Task: estimate the r²SCAN shifted to the HSE06 gap with spin–orbit coupling result for AlGeTe3 (P-31m, trigonal).
Answer: n_∞ 3.30, optical dielectric constant 10.9, refractive index at a wavelength of 589 nm 4.23, long-wavelength Δn 0.669, birefringence at 589 nm 1.263 and absorption threshold for vertical transitions at α = 1 μm⁻¹ 1.72 eV

Task: estimate the r²SCAN+rVV10 shifted to the HSE06 gap result for HfGeBr6 (C2/m, monoclinic).
Answer: n_∞ 2.26, optical dielectric constant 5.10, refractive index at a wavelength of 589 nm 2.41, long-wavelength Δn 0.222, birefringence at 589 nm 0.330 and reciprocal dispersive power 9.5

Q: What does r²SCAN shifted to the HSE06 gap give for Np3CoRb2O12 (R-3m, rhombohedral)?
A: The n_∞ is 2.14, the optical dielectric constant is 4.56, the refractive index at a wavelength of 589 nm is 2.23, the long-wavelength Δn is 0.078, the birefringence at 589 nm is 0.085 and the absorption threshold for vertical transitions at α = 1 μm⁻¹ is 2.76 eV.

Task: estimate the r²SCAN+U shifted to the HSE06 gap result for BaCo2P2O8 (P2_1/c, monoclinic).
Answer: n_∞ 1.65, optical dielectric constant 2.71, refractive index at a wavelength of 589 nm 1.66, long-wavelength Δn 0.019, birefringence at 589 nm 0.020 and reciprocal dispersive power 57

Task: estimate the r²SCAN+rVV10 shifted to the HSE06 gap result for NpHgRb2Cl6 (R-3, rhombohedral).
Answer: n_∞ 1.82, optical dielectric constant 3.32, refractive index at a wavelength of 589 nm 2.02, long-wavelength Δn 0.027, birefringence at 589 nm 0.090 and absorption threshold for vertical transitions at α = 1 μm⁻¹ 2.22 eV

Q: What does r²SCAN shifted to the HSE06 gap give for Pb2ReO5 (P2/c)?
A: The n_∞ is 3.13, the optical dielectric constant is 9.82, the long-wavelength Δn is 0.631, the birefringence at 589 nm is 0.878 and the absorption threshold for vertical transitions at α = 1 μm⁻¹ is 1.27 eV.

Q: What does r²SCAN+rVV10 shifted to the HSE06 gap give for CsLiO (Cmce)?
A: The n_∞ is 1.85, the optical dielectric constant is 3.41, the refractive index at a wavelength of 589 nm is 1.90, the long-wavelength Δn is 0.113, the birefringence at 589 nm is 0.130 and the reciprocal dispersive power is 22.

Task: estimate the r²SCAN+rVV10 shifted to the HSE06 gap result for C17H15NO4S (P-1, triclinic).
Answer: n_∞ 1.79, optical dielectric constant 3.20, refractive index at a wavelength of 589 nm 1.84, long-wavelength Δn 0.224, birefringence at 589 nm 0.258 and reciprocal dispersive power 21

Task: estimate the r²SCAN+rVV10 shifted to the HSE06 gap result for H2BOF3·H2O (P2_1/c, monoclinic).
Answer: n_∞ 1.40, optical dielectric constant 1.96, refractive index at a wavelength of 589 nm 1.41, long-wavelength Δn 0.024, birefringence at 589 nm 0.025 and reciprocal dispersive power 130

Q: What does r²SCAN+rVV10 shifted to the HSE06 gap give for AuSbS2 (P-1, triclinic)?
A: The n_∞ is 2.96, the optical dielectric constant is 8.79, the refractive index at a wavelength of 589 nm is 3.39, the long-wavelength Δn is 0.585, the birefringence at 589 nm is 0.896 and the absorption threshold for vertical transitions at α = 1 μm⁻¹ is 1.92 eV.

Task: estimate the r²SCAN+rVV10 shifted to the HSE06 gap result for Sn2Cu2Cl7 (C2/m, monoclinic).
Answer: n_∞ 2.55, optical dielectric constant 6.52, long-wavelength Δn 1.132, birefringence at 589 nm 1.814 and absorption threshold for vertical transitions at α = 1 μm⁻¹ 1.20 eV

Experimentally, Sb2Te3 (R-3m) has an electronic permittivity of 32.5 (along c). Experimentally, Sb2Te3 (trigonal, R-3m) has a refractive index of 9.
Q: What does r²SCAN+rVV10 shifted to the HSE06 gap give for Sb2Te3 (C2/m, monoclinic)?
A: The n_∞ is 5.22, the optical dielectric constant is 27.3, the refractive index at a wavelength of 589 nm is 5.56, the long-wavelength Δn is 0.645, the birefringence at 589 nm is 1.260 and the absorption threshold for vertical transitions at α = 1 μm⁻¹ is 0.89 eV.